Compound  Space group  System  Theory  Remark  Result  measured
chalcopyrite ZnGeAs2  I-42d  -  r2SCAN+D3  -  unit-cell edge length a 5.643 Å; c-axis length 11.138 Å  a = 5.672, c = 11.153 Å (chalcopyrite, 298 K)
AgIn(Se0.25S0.75)2  I-42d  substitutionally disordered alloy  DFT-HSE06  -  calculated electronic band gap 1.33 eV  -
CsCeCr2O8  C2/m  -  r2SCAN+U  -  calculated lowest direct bandgap 0.24 eV  -
CaO2 (calcium oxide)  C2/c  Va_{Ca} defect, in equilibrium with the phases into which the crystal would decompose  r2SCAN with HSE06 band edges  further charges may be stable  formation energy (E_F = E_g/2) -0.21 eV  -
Sr2O(CN2)  R-3m  O on N's site  DD-RSH-CAM  -  ε(-/+) − E_v 4.15 eV; E_c − ε(-/+) 2.24 eV; ε(2-/-) − E_v 6.09 eV; E_c − ε(2-/-) 0.30 eV  -
Cs2SiH6  P-3m1  -  DFT-r2SCAN  -  electron density-of-states effective mass 0.42 m_0; conduction-band effective DOS at 300 K 6.7e+18 cm⁻³; splitting between the lowest and second-lowest conduction bands 1.37 eV; m_h* 1.8 m_0; hole density-of-states effective mass 6.1 m_0; hole effective density of states (Nv) at 300 K 3.7e+20 cm⁻³  -
Ir2ZnGe (iridium zinc germanide)  Fm-3m  -  rev-vdW-DF2  -  DOS near E_F (about ±0.2 eV) 0.392 states/eV per atom; ⟨v_F⟩ 3.789 10⁵ m/s; VRH shear modulus G 43.71 GPa; E_Hill 123.1 GPa; single-crystal elastic constant C11 258.3 GPa; single-crystal elastic constant C12 207.7 GPa  -
Eu3FeO6  Cmc21  -  DFT-HSE06  -  size of the largest magnetic moment inside any europium atomic sphere 5.90 Bohr magnetons; size of the largest magnetic moment inside any iron atomic sphere 3.76 Bohr magnetons; size of the largest magnetic moment inside any oxygen atomic sphere 0.21 Bohr magnetons  -
HfZrSnC (hafnium zirconium tin carbide)  P-3m1  -  DFT-r2SCAN  -  free-carrier plasma energy without interband screening 4.96 eV; minimum unscreened ħω_p over polarizations 3.53 eV; lowest plasmon frequency 17.13 eV; percentage of solar radiation absorbed by an opaque slab 46 %; visible light transmittance of a 10 nm film 27 %; hyperbolic bandwidth 0.00 eV  -
RuCuZnGa  F-43m  -  DFT-r2SCAN  -  Ga 4s electron count per atom (filled states) 1.2; normalized first moment of the occupied Ga 4s projected density of states about E_F -7.80 eV; Ga 4p electron count per atom (filled states) 2.6; normalized first moment of the occupied Ga 4p projected density of states about E_F -4.33 eV  -
Bi2CrS4  P-1  -  r2SCAN+rVV10  -  density ρ 6.22 g/cm^3; signed distance to the hull of all other phases (positive above) 59 meV per atom; E_coh 3.62 eV atom⁻¹; Fermi-level density of states 0.04 per eV per atom  -
substitutional Pt on the Zr site at the ZrB2(0001)/GaN(0001) interface  -  2.85×10¹⁴ per cm²  DFT-HSE06  a lone dopant may differ; an idealized interface; the same calculation in r2SCAN failed its lab check on Si and Ge  relative energy E_rel at the zirconium site in the 1st atomic plane of ZrB2 (main interface site taken as zero) 0.00 eV; E(Zr site, bulk ZrB2) − E(main interface site) 2.86 eV  -
Mg2HgTe3  Cc  electrons  HSE06 + spin-orbit coupling  -  thermoelectric power at 900 K and a carrier density of 1e+18 cm⁻³ -417 μV/K; thermoelectric power at 900 K and a carrier density of 1e+19 cm⁻³ -230 μV/K; thermoelectric power at 900 K and a carrier density of 1e+20 cm⁻³ -110 μV/K  -
Im-3m W(110) on Cmcm V2B3(111), fit 2  -  -  r2SCAN+rVV10  -  work of separation per unit area 4.82 J m-2; shortest interatomic distance across the interface 2.14 Å; work function of W minus that of V2B3 0.254 eV  -
RbK3Os2O6 (rubidium potassium osmium oxide)  P-3  -  DFT-r2SCAN  -  O 2p electron count per atom (filled states) 4.9; barycentre of the filled part of the O 2p band referenced to the valence band edge E_v -4.26 eV  -
TiAs  P63/mmc  interstitial O  DFT-r2SCAN  -  binding energy E_b of one inserted O atom 1.25 eV; relaxation volume Ω_rel of an interstitial oxygen atom 8.5 Å³; O-induced change in net cell magnetic moment (one atom added) 1.37 Bohr magnetons  -
CoIr3  I4/mmm  (101) surface, ending in half a plane of Co over Ir  DFT-r2SCAN  -  E_surf 2.96 J m-2  -
Pt2GaSi2 (platinum gallium silicide)  P63/mmc  -  DFT-r2SCAN  -  PDOS(E_F) of platinum 5d orbitals per eV per atom of Pt 0.19; PDOS(E_F) of gallium 4s orbitals per eV per atom of Ga 0.033; PDOS(E_F) of gallium 4p orbitals per eV per atom of Ga 0.22; PDOS(E_F) of silicon 3p orbitals per eV per atom of Si 0.24  -
Ir3B2  Imma  -  DFT-r2SCAN  -  G-modulus 109 GPa; E 293 GPa; Poisson's ratio σ 0.34; density ρ 17 g/cm^3; bulk modulus 315 GPa; universal elastic anisotropy index 2.8  -
Na3CoO3 (sodium cobalt oxide)  P-1  -  r2SCAN+U  -  electron effective mass 3.80 m_0  -
Bi4MgO9 (bismuth magnesium oxide)  P2/c  -  DFT-r2SCAN  -  high-frequency relative permittivity 5.72; ionic dielectric constant ε_ion 16.4; refractive index n 2.39; linear birefringence 0.178; electronic zero-frequency reflectivity R(0) 0.168; clamped-ion polarisability 29.1 Å³ per formula unit  -
WRh2Ni intermetallic  I4/mmm  -  DFT-r2SCAN  -  density ρ 13.85 g/cm^3; average distance from each atom to its closest neighbor 2.652 Å; unit-cell edge length a 3.823 Å; c-axis length 7.353 Å; average distance from Ni to its 12 nearest neighbors 2.669 Å  -
Sr2RhPdBi4  Amm2  -  r2SCAN+rVV10  -  product of resistivity and electron mean free path along the least favourable axis 68.3 ×10⁻¹⁶ Ω m²  -
pyrite-type CuSe2  -  -  DFT-r2SCAN  -  volume per atom 19.2 Å^3/atom  CuSe2 (Pnnm): volume = 19.43 Å³/atom (diffraction)